DFT results

formula & symmetry & system & observed & functional & volume [Å³/atom] \\
\hline
C$_{5}$H$_{3}$CuIN$_{3}$S & P2$_{1}$/c, no. 14 & - & volume = 15.58 Å³/atom (293 K, diffraction) & r2SCAN+rVV10 & 15 \\
SiN$_{2}$ & Pa-3, no. 205 & (001)-plane biaxial strain: +2.4% & - & DFT-r2SCAN & 8 \\
Sr$_{2}$SnSeS$_{3}$ & Ama2, no. 40 & - & - & r2SCAN+rVV10 & 28 \\
Sr$_{2}$Au$_{2}$Sb (strontium gold antimonide) & C2/m, no. 12 & - & - & r2SCAN+rVV10 & 29 \\
ScInAlN$_{3}$ (scandium indium aluminum nitride) & P3m1, no. 156 & (0001)-plane biaxial strain: -1% & - & OFR2 & 11 \\
Ga$_{3}$Al$_{2}$N$_{3}$Sb$_{2}$ & R3m, no. 160 & - & - & PET-OMAD-S (machine-learned potential) & 16 \\
KSc(SeO$_{3}$)$_{2}$ & P6$_{3}$mc, no. 186 & - & - & DFT-r2SCAN & 16 \\
NaCd$_{2}$ScF$_{8}$ (sodium cadmium scandium fluoride) & Cmmm, no. 65 & - & - & DFT-r2SCAN & 15 \\